Computed values

With PBEsol, we obtain for Sr2(VO)3(SeO3)5 [Pnma, No. 62] an enthalpy of formation of -1.73 eV per atom. With PET-OMat-S (machine-learned potential), we obtain for TaNb3Ru6 [Amm2, No. 38] an enthalpy of formation of -0.12 eV per atom. Calculations on PbCu16Be7Ge8Te32 [P-4, No. 81] with HSEsol yield an enthalpy of formation of -0.24 eV per atom. Calculations on Ti3SnO [Cmcm, No. 63] with r2SCAN yield an enthalpy of formation of -1.31 eV per atom. Calculations on TaSi2C3 [P3m1] with PET-MAD-S 1.6 (machine-learned potential) (remark: doubtful: it includes the strain energy of another functional's geometry) yield an enthalpy of formation of 0.49 eV per atom. Calculations on TlAg3MnSe4 [P-43m, No. 215] with r2SCAN+rVV10 yield an enthalpy of formation of -0.24 eV per atom. Calculations on YbCu [Pnma, No. 62] with r2SCAN+rVV10 yield an enthalpy of formation of -0.22 eV per atom. Calculations on Nb4VMn5 [P4/mmm, No. 123] with r2SCAN yield an enthalpy of formation of 0.00 eV per atom. Calculations on Ti8CN6 [Fm-3m] with r2SCAN yield an enthalpy of formation of -1.77 eV per atom. Calculations on ThOS (thorium oxysulfide) [P4/nmm, No. 129] with B3LYP yield an enthalpy of formation of -3.35 eV per atom. Calculations on RbCsPb2As2 [C2/m] with r2SCAN+D3(BJ) (remark: doubtful: it includes the strain energy of another functional's geometry) yield an enthalpy of formation of -0.44 eV per atom. Calculations on SrCaCoN2 [C2/m, No. 12] with r2SCAN yield an enthalpy of formation of -0.71 eV per atom. Calculations on Ti3InGa2 [P4/mmm, No. 123] with r2SCAN yield an enthalpy of formation of -0.43 eV per atom. With r2SCAN+U, we obtain for InNpCl5 [C2/c] an enthalpy of formation of -1.75 eV per atom. Calculations on KCuO [I4/mmm, No. 139] with r2SCAN+U yield an enthalpy of formation of -1.15 eV per atom. Calculations on ScRhAs [Pnma, No. 62] with r2SCAN yield an enthalpy of formation of -1.21 eV per atom. When TeO2 (P41212) is measured, the formation enthalpy is -323.3 kJ/mol (298 K, Barin thermochemical tables). With r2SCAN, we obtain for TeO2 [C2] an enthalpy of formation of -1.02 eV per atom. With RPA@PBEsol, we obtain for Cr3Ge [Fm-3m, No. 225] (remark: doubtful: it includes the strain energy of another functional's geometry) an enthalpy of formation of 0.03 eV per atom. With r2SCAN+rVV10, we obtain for RbZnPS4 [P2_1/m, No. 11] an enthalpy of formation of -0.80 eV per atom. Calculations on MoRe3Te2Se4S2 [P1, No. 1] with r2SCAN yield an enthalpy of formation of -0.42 eV per atom. With optPBE-vdW, we obtain for Al3Rh3NiPd2Zn3 [Imm2, No. 44] an enthalpy of formation of -0.68 eV per atom. Calculations on Pa2ZrN3 [P-3m1, No. 164] with r2SCAN yield an enthalpy of formation of -1.82 eV per atom. With MACE-MPA-0 (machine-learned potential), we obtain for ZnSnO3 (zinc metastannate) [Amm2, No. 38] an enthalpy of formation of -1.48 eV per atom. Calculations on Ni5Ge2 [Cmmm, No. 65] with r2SCAN yield an enthalpy of formation of -0.21 eV per atom. With SCAN, we obtain for Sr8InN4 [R-3m, No. 166] (remark: doubtful: it includes the strain energy of another functional's geometry) an enthalpy of formation of -0.64 eV per atom. Calculations on Sc3Rb2CuO6 [C2/m, No. 12] with HSE06 yield an enthalpy of formation of -2.60 eV per atom. With PBEsol, we obtain for Li2Mg2Mo3O8 [Cm, No. 8] an enthalpy of formation of -2.14 eV per atom. With r2SCAN+rVV10, we obtain for RbMn3Sb5 [P6/mmm, No. 191] an enthalpy of formation of -0.22 eV per atom. Calculations on Sc3SbO7 [C2221] with r2SCAN yield an enthalpy of formation of -3.10 eV per atom. Calculations on HfWSe4 [P2/m, No. 10] with r2SCAN+rVV10 yield an enthalpy of formation of -0.86 eV per atom. Calculations on Sr3LaNb3O12 [R3] with r2SCAN yield an enthalpy of formation of -3.28 eV per atom. Calculations on Ca2Zn2S3Se [P3m1, No. 156] with PET-MAD-S 1.6 (machine-learned potential) yield an enthalpy of formation of -1.46 eV per atom.